When C5H10BrN3O in P-1, #2 is calculated with r²SCAN+rVV10, the V/N is 10 Å3/atom. In the lab, it shows a volume of 10.03 Å³/atom (295 K, diffraction).
When CaCo6Ga6 in Immm, #71 is calculated with r²SCAN + SOC, the magnetic anisotropy energy density is 1.21 MJ/m³, the MCA energy is 0.23 meV per magnetic atom, the anisotropy field is 4.9 T, the hardness parameter κ is 2.00, the BH_max limit is 76 kJ/m³ and the spin magnetization μ₀M is 0.62 T.
We ran r²SCAN with HSE06 band edges on a N dopant on a S site in BaCu2GeS4 in P3121, #152 (Wyckoff 6c, x = 0.09, y = 0.76, z = 0.5) and found that its number of unpaired electrons (q = 0) is 1 and its number of unpaired electrons (q = -1) is 0.00.
When ordered Ba1.75Sr1.25WN4 in P21, #4 is calculated with r2SCAN, the convex hull distance ΔE_hull is 0.0 meV per atom, the atomization energy per atom is 5.30 eV per atom, the density is 6.09 g/cm³ and the energy of formation including the spin-orbit interaction is -1.177 eV per atom.
We ran r2SCAN on titanium diantimonide in I4/mcm, #140 and found that its relative increase in electrical resistivity with temperature at room temperature is 0.36 % per K, its volume resistivity at 77 K is 8.2 uOhm cm, its 8 nm wire resistivity at room temperature along the best of three axes is 100 uOhm cm, its current-weighted MFP at room temperature is 16 nm, its Drude lifetime τ_D at room temperature is 38 fs and its electronic thermal conductivity LσT at room temperature (Wiedemann–Franz) is 14 W/m-K.
We ran r²SCAN+U on NaLi2CeCl6 in R3, #146 and found that its V/N is 24 Å3/atom.
We ran r2SCAN on Ca2TiSn2O8 in C2/m, #12 (evaluated at temperature T = 600 K) and found that its 50% thermal conductivity accumulation frequency at 100 nm grain size is 74 1/cm and its 90% thermal conductivity accumulation frequency at 100 nm grain size is 227 1/cm.
When interstitial Se in CaGa2Se4 in Fddd (in the growth that favours it most) is calculated with r²SCAN with HSE06 band edges, the defect formation energy at the valence band maximum (q = +2) is -0.53 eV, the defect formation energy at the valence band maximum (q = +1) is 0.56 eV, the defect formation energy at the valence band maximum (q = 0) is 1.11 eV, the defect formation energy at the valence band maximum (q = -1) is 3.32 eV and the defect formation energy at the valence band maximum (q = -2) is 4.80 eV.
We ran r²SCAN+U on Ba2Ag2CuMgF14 in P-1, #2 and found that its electric field gradient (EFG) V_zz at magnesium nuclei is 1.00 ×10²¹ V/m², its EFG asymmetry (Mg) is 0.40, its absolute value of eQV_zz/h at the magnesium nucleus is 4.80 MHz and its highest Mg NQR frequency is 1.40 MHz.
When Ho2Ni12P7 in P-6, #174 is calculated with r2SCAN, the bulk resistivity times mean free path along the axis where the product is largest is 60.0 ×10⁻¹⁶ Ω m².
We ran r2SCAN on Rb2Pt(CO3)2 in C2/m, #12 and found that its 4p-projected electron count per Rb site in the occupied bands is 6.0, its centre of gravity of the occupied Rb 4p states with respect to the top of the valence band is -9.90 eV, its 5d-projected electron count per Pt site in the occupied bands is 8.4, its centre of gravity of the occupied Pt 5d states with respect to the top of the valence band is -1.80 eV, its 2p-projected electron count per C site in the occupied bands is 1.4 and its centre of gravity of the occupied C 2p states with respect to the top of the valence band is -7.24 eV.
We ran PBEsol on a Sb dopant on a Ge site (site 1 of 3) in La2Cu3MnGe4 in C222, #21 (on 1 of 12 sublattice sites) and found that its DOS near E_F (about ±0.4 eV) is 0.447 states/eV per atom, its near-E_F spin polarization is -14.50 %, its total spin magnetic moment of the cell is 11.3 μ_B and its largest local spin magnetic moment μ_spin is 3.362 μ_B.
When sodium octafluoroprotactinate in I4/mmm, #139 is calculated with r2SCAN, the in-plane (ab) hole effective mass is 3.0 m₀ and the m_h* along c is 9.3 m₀.
When Fe2Co2Ge in R-3m is calculated with r2SCAN, the shear modulus is 88.8 GPa, the E is 229 GPa, the ν is 0.29, the density is 8.63 g/cm³, the bulk modulus B is 184 GPa and the universal anisotropy index A^U is 1.3.
We ran r²SCAN shifted to the HSE06 gap on LaAuO3 in P21/m, #11 and found that its threshold energy for direct absorption of 1 per micrometer is 3.67 eV, its computed optical absorption onset relative to E_g is 0.33 eV, its threshold energy for direct absorption of 10 per micrometer is 4.31 eV, its direct contribution to the absorption coefficient at 589 nm is 0.00 per μm and its ideal solar cell efficiency for a 0.5 μm thick absorber with direct absorption only is 0.8 %.
We ran r²SCAN+D3(BJ) on Sb2SeTe2 in P-1, #2 and found that its V/N is 31 Å3/atom. In the lab, Sb2SeTe2 (R-3m) shows a volume of 30.32 Å³/atom (302 K, diffraction).